First-principles data

r²SCAN+U predicts that Ba2MoO4 (Immm) has a Mo quadrupolar coupling magnitude of 2.26 MHz and a highest NQR transition frequency for Mo of 0.606 MHz.
r2SCAN meta-GGA predicts that orthorhombic perovskite sodium antimonate has a Sb quadrupolar coupling magnitude of 16.9 MHz and a highest NQR transition frequency for Sb of 4.55 MHz.
r²SCAN+U predicts that Sr2NiRhO6 (I4/m) has a Ni quadrupolar coupling magnitude of 6.11 MHz, a highest NQR transition frequency for Ni of 3.06 MHz, an electric field gradient (EFG) Vzz at rhodium nuclei of 1.46 ×10²¹ V/m² and an EFG asymmetry parameter η at the Rh site of 0.29.
r²SCAN+rVV10 gives C17H19ClO (P-1) a Cl quadrupolar coupling magnitude of 64.4 MHz and a highest NQR transition frequency for Cl of 32.3 MHz.
r²SCAN+rVV10 gives C10H8Br2Cl2CuN2 (P21/c) a Cu quadrupolar coupling magnitude of 47.0 MHz, a highest NQR transition frequency for Cu of 23.5 MHz, an electric field gradient (EFG) Vzz at bromine nuclei of 77.3 ×10²¹ V/m², an EFG asymmetry parameter η at the Br site of 0.07, a Br quadrupolar coupling magnitude of 577 MHz and a highest NQR transition frequency for Br of 289 MHz.
r2SCAN meta-GGA predicts that CaLaN4 (C2) has a La quadrupolar coupling magnitude of 39.1 MHz and a highest NQR transition frequency for La of 8.20 MHz.
r2SCAN meta-GGA gives sodium niobium oxide (NaNbO3) (Pna21) a Nb quadrupolar coupling magnitude of 20.0 MHz and a highest NQR transition frequency for Nb of 3.24 MHz. Experiment gives NaNbO3 (Pmc21) a quadrupole coupling of 20.3 MHz (for Nb, for ⁹³Nb, by nuclear magnetic resonance).
r2SCAN meta-GGA predicts that La2NiCuCd4 (Amm2) has a Cu quadrupolar coupling magnitude of 40.4 MHz and a highest NQR transition frequency for Cu of 20.3 MHz.
r2SCAN meta-GGA predicts that HfTaB2 (Amm2) has a Ta quadrupolar coupling magnitude of 866 MHz and a highest NQR transition frequency for Ta of 184 MHz.
r2SCAN meta-GGA predicts that Sr2ThF8 (I4/mmm) has a Th quadrupolar coupling magnitude of 1358 MHz, a highest NQR transition frequency for Th of 407 MHz, an electric field gradient (EFG) Vzz at fluorine nuclei of 2.25 ×10²¹ V/m² and an EFG asymmetry parameter η at the F site of 0.99.
r²SCAN+rVV10 predicts that C14H13BrN2O2S (P-1) has a Br quadrupolar coupling magnitude of 546 MHz and a highest NQR transition frequency for Br of 273 MHz.
r2SCAN meta-GGA predicts that Ag2ZnZr2F14 (C2/m) has a Zr quadrupolar coupling magnitude of 9.53 MHz and a highest NQR transition frequency for Zr of 2.58 MHz.